First-principles data

* LiZnPO4·H2O (space group Pna21), (100) surface plane, top layer H (out of H2O), then OH (out of H2O), O, Zn and PO, from the bulk band edges: r²SCAN surface ionisation energy 7.32 eV
* KO2Rh (space group P-3m1): HSE theoretical band-gap energy 3.42 eV
* CdMgSSe (space group Cm): GGA-PBEsol lowest q = 0 optical phonon frequency ν_opt (minus sign if imaginary) 36.80 cm^-1, average ε_∞ 5.511, directionally averaged long-wavelength refractive index 2.348
* Ba3O9W2 (space group R-3m): r2SCAN shifted to the HSE06 gap long-wavelength index of refraction 2.14, clamped-ion dielectric permittivity ε(∞) 4.57, 589 nm refractive index 2.20, double refraction at long wavelengths 0.108, refractive-index anisotropy at 589 nm 0.118, Abbe number 26
* Sc5Se4 (space group I4/m), (210) surface plane: r²SCAN E_surf 0.63 J/m2
* Br6CePu (space group C2/m): r2SCAN+rVV10 effective density of states in the valence band at 300 K 2.9e+21 cm^-3, separation of the two highest valence bands in the VBM spin channel 0.33 eV, energy separation between the spin-up and spin-down valence-band maxima 1.93 eV
* C8H8O4F2 (space group P-1): r2SCAN+rVV10 energy offset between the first and second valence bands 0.94 eV
* NiPtCu (space group P4/nmm): r²SCAN unscreened free-carrier plasma energy ħω_p 6.20 eV, unscreened plasma energy (minimum over polarisation directions) 5.65 eV, plasmonic quality factor −ε_1/ε_2 at 633 nm 0.68, total solar absorptance of an opaque surface 28 %, luminous transmittance of a 10 nm thick film 23 %, width of the energy range where the principal components of Re ε differ in sign 0.00 eV
* Ge3S8Si (space group P-4): HSE HSE06 hole complexity factor 1.2, minimum effective mass of holes over all directions at the HSE06 level 1.14 m_e, m_h* in the heaviest direction (HSE06) 1.43 m_e, smallest HSE06-calculated vertical energy distance from the hole band to the next band near the VB edge 0.05 eV, assured hole Fermi surface complexity factor (HSE06) 1.0, assured DOS mass m_d* for holes from HSE06 0.91 m_e
* CuPrSb2 (space group P4/nmm): r2SCAN+rVV10 theoretical density 7.71 g/cm3, energy relative to competing phases -11 meV/atom, electronic density of states at the Fermi level N(E_F) 0.30 per eV per atom
* GaMg15 (space group P-6m2): r²SCAN CIELAB lightness 96, CIE 1976 a* coordinate 0.00, CIELAB b* (+ yellow, − blue) 0.00, chroma C* 0.00
* AlMgNi2 (space group P4/mmm): LAK theoretical band-gap energy 0.00 eV
* Hf3NZr (space group Immm): r²SCAN CIELAB lightness 78, CIE 1976 a* coordinate 0.00, CIELAB b* (+ yellow, − blue) 4, chroma C* 4
* GeYZn (space group P63/mmc): r²SCAN average interband ε₂ between 800 and 2500 nm 17
* Ni2Pt6W (space group C2/m): r²SCAN theoretical band-gap energy 0.00 eV
* MoNb4Rh (space group P2/m): r²SCAN average Bader volume per Nb atom 15.7 Å³, average Bader volume per Mo atom 18.2 Å³, average Bader volume per Rh atom 19.9 Å³
* Cl2Hg3Se2 (space group I213): r2SCAN and r2SCAN+rVV10 largest component of the Pockels tensor 2.70 pm/V, maximum electro-optic figure of merit n³r 35.1 pm/V, max. EO figure of merit n³r/ε_r (ε_r parallel to the field) 2.48 pm/V, refractive index (RI) 2.351
* BF5Sr (space group C2/c): r²SCAN (remark: has imaginary modes) softest phonon mode frequency (negative if unstable) -20 cm^-1, phonon cutoff frequency 1160 cm^-1, frequency of the highest longitudinal optical (LO) mode at the Γ point 1160 cm^-1
* C6H16Cu2N2O12 (space group P-1), pressure: 1.5 GPa: rVV10 mean atomic volume 8.6 Å³/atom; vs measured: C6H16Cu2N2O12 (P-1) at ambient pressure: volume = 9.22 Å³/atom (293 K, diffraction)
* HfN4Zr5 (space group C2/m): r²SCAN unscreened free-carrier plasma energy ħω_p 3.40 eV, unscreened plasma energy (minimum over polarisation directions) 2.45 eV, energy of the lowest plasmon mode 15.63 eV, total solar absorptance of an opaque surface 44 %, luminous transmittance of a 10 nm thick film 25 %, width of the energy range where the principal components of Re ε differ in sign 0.00 eV
* double perovskite Ba2YSbO6 (space group Fm-3m): GGA-PBEsol lowest q = 0 optical phonon frequency ν_opt (minus sign if imaginary) -62.63 cm^-1, average ε_∞ 4.338, directionally averaged long-wavelength refractive index 2.083, refractive index difference n_e − n_o 0.000
* Ga2SiF6 (space group Pnnm): HSE theoretical band-gap energy 4.96 eV
* Sr2Zn (space group I4/mmm): SevenNet-l3i5 (machine-learned potential) lowest q = 0 optical phonon frequency ν_opt (minus sign if imaginary) 61.97 cm^-1
* Fm-3m TiN(100) on F-43m AlP(110): r2SCAN+rVV10 minimum interfacial distance 1.99 Å, interface dipole potential -1.90 eV
* β′-AgCd, (110) surface plane, thickness t = 9.4 Å: GGA-PBEsol theoretical band-gap energy 0.00 eV; vs measured: bulk AgCd (Pm-3m): band gap = 0 eV (metallic, no gap)
* Ca2HfN4V (space group P2/m), lattice parameters set to Ca2HfTaN4 values: GGA-PBEsol DOS spin polarization near E_F 52.25 %, largest atomic spin magnetic moment 0.474 Bohr magnetons
* O6SbTeTl (space group P312), (0001) in-plane biaxial strain of -2%: GGA-PBEsol (remark: without LO-TO splitting) highest phonon wavenumber at q = 0 (without LO–TO splitting) 668 cm^-1
* BaSrTeS (space group R3m): r2SCAN+rVV10 energy above the ground-state hull 75 meV/atom, cohesion energy 4.66 eV atom⁻¹, theoretical density 4.61 g/cm3, formation energy with SOC -2.223 eV atom⁻¹
* RbMgTlF4 (space group I4mm): r²SCAN electron effective mass 0.64 m_e
* TaNb6Mo (space group Cmmm): r²SCAN second-order elastic constant C11 273 GPa, second-order elastic constant C12 142 GPa, second-order elastic constant C13 146 GPa, second-order elastic constant C22 228 GPa, second-order elastic constant C23 195 GPa, second-order elastic constant C33 231 GPa
* F23H6Li6O3V3Zn (space group R3): HSE formation enthalpy -2.52 eV atom⁻¹
* L12 AgPt3 (space group Pm-3m), (110) surface plane: r²SCAN E_surf 1.62 J/m2